Computed values

rhombohedral CsPF6 (No. 148)
functional: DFT (r2SCAN)
centre of the filled Cs p states: -3.44 eV
empty range of energy above the Cs p band: 0.00 eV

tetragonal Ga2S3 (No. 119), (001)-oriented surface
functional: HSE06, with the vacuum from r²SCAN+rVV10
surface ionisation energy by HSE06: 6.79 eV
surface electron affinity by HSE06 at the most stable face: 4.34 eV

trigonal CdFeTeO6 (No. 149)
functional: r²SCAN+U
density: 5.95 g/cm³
energy above competing phases: 62 meV/atom

monoclinic InScO3 (No. 12), (001)-oriented surface, 19.7 Å slab
functional: DFT (PBEsol)
surface ionization energy: 6.46 eV

hexagonal TaNbN2 (No. 174), neutral Va(Ta) defect (3-fold site), periodic cell with 36 atoms
functional: rev-vdW-DF2
density of states within about 0.4 eV of the Fermi level: 0.215 states/eV per atom

orthorhombic RbFeF4 (No. 60)
functional: r²SCAN+U
largest atomic moment: 4.03 μB
magnetisation: 0.00 T
lead of parallel spins over the best other order: -84.3 meV per magnetic atom

tetragonal ZnCN2 (No. 131)
functional: hybrid DFT (HSE06)
remark: without LO-TO splitting
highest zone-center phonon: 2314 cm-1

trigonal YMnBr (No. 164), u: 6.0, j: 0.82, double counting: following, kelvin: 600
functional: PBEsol+DMFT at 600 K with U = 6 eV and J = 0.82 eV
magnetic ions' share of the states at the poorer edge of the gap by DMFT, taken as 0 if there is no gap or a wide band sets it: 0.0 %

trigonal BiTeI (No. 156), atomically thin sheet, 1 ML
functional: DFT (LDA)
cleavage energy: 0.20 J/m2

L12 ScIn3
functional: r²SCAN+rVV10
formation energy: -0.41 eV/atom

half-Heusler HfIrAs
functional: DFT (PBE)
volume: 19.3 Å³/atom

tetragonal NaZnP (No. 129)
functional: Boltzmann equation in r²SCAN
mean lattice thermal conductivity at 300 K by the Boltzmann equation in r2SCAN: 3.15 W/(m K)
ratio of the lattice thermal conductivity in r2SCAN at 300 K in the best direction to that in the worst: 1.6
lattice thermal conductivity in r2SCAN at 300 K in the worst direction: 2.25 W/(m K)
mean width of the phonons, as a share of their frequency, at 300 K by the Boltzmann equation in r2SCAN: 3.2 %

monoclinic LiCaFeAs2 (No. 14)
functional: DFT (r2SCAN)
density: 4.09 g/cm³
energy above competing phases: -3 meV/atom
cohesive energy: 3.63 eV/atom

AlSnO3 (P-31m)
functional: r²SCAN+rVV10
density: 4.70 g/cm³
energy above competing phases: 145 meV/atom
cohesive energy: 5.57 eV/atom

PbTa2S3 (P-3m1)
functional: r²SCAN+rVV10
formation energy: -0.89 eV/atom

shandite-type Rh3Sn2S2
functional: r²SCAN+rVV10
density: 8.25 g/cm³
energy above competing phases: 13 meV/atom
cohesive energy: 4.94 eV/atom
states at Fermi level: 0.54 per eV per atom
expt.: density 8.243 g/cm³ (trigonal, X-ray density)

trigonal ZrSiC2 (No. 156)
functional: r²SCAN+rVV10
remark: doubtful: it includes the strain energy of another functional's geometry
formation energy: -0.13 eV/atom

rhombohedral BaHf4S8 (No. 160)
functional: DFT (r2SCAN)
density: 5.28 g/cm³
energy above competing phases: -11 meV/atom
cohesive energy: 5.86 eV/atom
states at Fermi level: 0.34 per eV per atom

monoclinic BaSi3P2Se4 (No. 15)
functional: r²SCAN+rVV10
volume: 24.6 Å³/atom

antifluorite Li2O
functional: DFT (LDA)
volume: 7.6 Å³/atom
expt.: volume 8.18 Å³/atom (diffraction)

cubic elpasolite Rb2NaLuF6
functional: DFT (r2SCAN)
density: 4.76 g/cm³
energy above competing phases: -13 meV/atom
cohesive energy: 4.77 eV/atom

rhombohedral SrPtCl6 (No. 166)
functional: hybrid DFT (HSE06)
calculated band gap: 2.83 eV

rhombohedral BiPoI (No. 166)
functional: r²SCAN+rVV10
calculated least direct gap: 0.82 eV

RbLuO2 (R-3m)
functional: DFT (r2SCAN)
density: 7.47 g/cm³
energy above competing phases: -98 meV/atom
cohesive energy: 5.64 eV/atom
expt.: density 7.6 g/cm³